Calculated properties

crystal  symmetry  system  method  remark  result  measured
MnBrCl  Pmn21  -  r2SCAN+U  -  volume 25 Å³ per atom  -
tetragonal WTaSi4  P4/mmm  -  r²SCAN  -  formation energy -0.3 eV per atom  -
rhombohedral BeAl3ThO12B3  R32  -  r²SCAN  -  volume 9 Å³ per atom  -
Sc6TeSe5  P3m1  -  optB88-vdW  -  lowest optical phonon at the zone centre (negative if imaginary) 36.53 cm⁻¹  -
L21 InPd2Sc  -  -  GGA-PBEsol  -  density 9.068 g/cm³; mean distance to the nearest neighbour 2.809 Å; lattice constant a 6.487 Å; mean distance from the In site to its 8 nearest neighbours 2.809 Å  -
GaAl2N3  P3m1  -2% biaxial strain in the (0001) plane  GW (G₀W₀@PBE)  -  calculated smallest direct gap 4.521 eV  GaAl2N3 (alloy, P63mc): band gap = 4.87 eV (film, optical transmittance and reflectance)
trigonal SnAgPdSb  P3m1  -  GGA-PBEsol  -  resistivity times mean free path, ρλ (mean over directions) 11.72 10⁻¹⁶ Ω m²; resistivity times mean free path, ρλ (in the basal plane) 10.16 10⁻¹⁶ Ω m²; resistivity times mean free path, ρλ (along c) 16.89 10⁻¹⁶ Ω m²; Poisson's ratio (Hill average) 0.366; longitudinal speed of sound in a polycrystal 3.754 km/s; transverse speed of sound in a polycrystal 1.723 km/s  -
tetragonal Al2Mg2Sr  I4/mmm  -  r²SCAN  -  formation energy -0.2 eV per atom  -
monoclinic V2CoO5  C2/c  -  r2SCAN+U  -  volume 12 Å³ per atom  -
CaTi4N5  R-3m  -  r²SCAN  -  volume 10 Å³ per atom  -
w-aluminium nitride  -  +3% uniaxial strain along [11-20]  GGA-PBEsol  -  lowest optical phonon at the zone centre (negative if imaginary) 234.0 cm⁻¹; mean lattice thermal conductivity at 300 K 269.8 W/(m K); lattice thermal conductivity across the c axis at 300 K 278.3 W/(m K); lattice thermal conductivity along the c axis at 300 K 252.6 W/(m K); mean lattice thermal conductivity at 300 K with a single isotope of each element 270.0 W/(m K)  unstrained AlN (2H, P63mc): thermal conductivity = 2.85 W/(cm K); unstrained AlN (P63mc): thermal conductivity = 170 W/(m K) (packaging material), thermal conductivity = 170 W/(m K) (manufacturer's data)
RhGeSi2As3  P1  -  r2SCAN+rVV10  -  volume 19 Å³ per atom  -
monoclinic Be2NaRbF6  P2_1  -  PBEsol, Reuss's bound at 300 K  -  Reuss bulk modulus at 300 K by PBEsol 22 GPa  -
tetragonal SnIn2MgP4  I-4  -  r2SCAN with spin-orbit coupling  -  inversion energy by r2SCAN (negative if inverted) 1.27 eV  -
orthorhombic TaSnS3  Pnma  -  r2SCAN+rVV10  -  volume 22 Å³ per atom  -
cubic zinc(II) sulfide  -  -1.2% biaxial strain in the (001) plane  GGA-PBEsol  -  lowest optical phonon at the zone centre (negative if imaginary) 284.0 cm⁻¹  -
Mg2Pd4SnSi  R-3m  -  r²SCAN  -  volume 16 Å³ per atom  -
hexagonal SnRh3  P6_3/mmc  -  GGA-PBE  -  density 11.44 g/cm³; cohesive energy 5.33 eV/atom; states at Fermi level 0.85 per eV per atom  -
Si2H(OH)  Cm  -  r2SCAN+rVV10  -  density 1.67 g/cm³; energy above competing phases 334 meV/atom; cohesive energy 4.02 eV/atom  Si2H(OH) (phase not stated): density = 1.32 g/cm³ (293 K)
tetragonal lead titanium oxide  -  -  rSCAN  -  calculated smallest direct gap 2.902 eV  -
orthorhombic CdNi4La  Cmmm  -  r²SCAN  -  formation energy -0.2 eV per atom  -
tetragonal AlAgSiTe4  I-4  -  at 0 K, r2SCAN+rVV10  -  largest clamped Pockels coefficient r 5.88 pm/V; largest clamped n³r 150.2 pm/V; clamped n³r over the permittivity along the field in the best direction 14.52 pm/V  -
hexagonal Ir3Ba2B2  P6_3/mmc  no spin  r²SCAN  -  formation energy -0.4 eV per atom  -
face-centered cubic aluminium  -  at 5 GPa  GGA-PBEsol  -  density of states within about 0.2 eV of the Fermi level 0.367 states/eV per atom; mean Fermi velocity 14.80 10⁵ m/s; shear modulus (Hill average) 44.90 GPa; Young's modulus (Hill average) 117.8 GPa; elastic constant C11 154.1 GPa; elastic constant C12 79.54 GPa  Al (Fm-3m) at ambient pressure: shear modulus = 26 GPa (bulk), Young's modulus = 70 GPa (thin rod); Al (face-centred cubic, Fm-3m) at ambient pressure: C12 = 61 GPa (literature experiment); Al (fcc, Fm-3m) at ambient pressure: C11 = 108.2 GPa (single crystal, 298 K)
half-Heusler PdMgSb  -  -  r2SCAN+rVV10  -  magnetic moment 0.0 μB per atom  -
hexagonal molybdenum monophosphide  P-6m2  at 4 GPa  GGA-PBEsol  without LO-TO splitting  highest zone-center phonon 423 cm⁻¹  MoP (P-6m2) at ambient pressure: highest zone-centre phonon = 409 cm⁻¹ (single crystal, Raman at room temperature)
half-Heusler NiHfSi  -  -  GGA-PBEsol  -  density 9.410 g/cm³; mean distance to the nearest neighbour 2.477 Å; lattice constant a 5.721 Å; mean distance from the Si site to its 4 nearest neighbours 2.477 Å  -
KCuP  P63/mmc  -  r²SCAN  -  shear modulus 22 GPa; Young's modulus 58 GPa  -
trigonal In2Li  P-3m1  -  r²SCAN  -  volume 23 Å³ per atom  -
rhombohedral Pb2PoSe  R-3m  -  r2SCAN, of the electrons alone, at long wavelengths  -  birefringence 0.192; refractive index 5.000  -
diamond-cubic Ge  Fd-3m  at 6 GPa  GFN1-xTB (tight binding)  doubtful: the gap is so narrow that the bands may be crossed or inverted  calculated smallest direct gap 0.184 eV  -
Mo2AlN  P63/mmc  -  r²SCAN  -  formation energy -0.3 eV per atom  -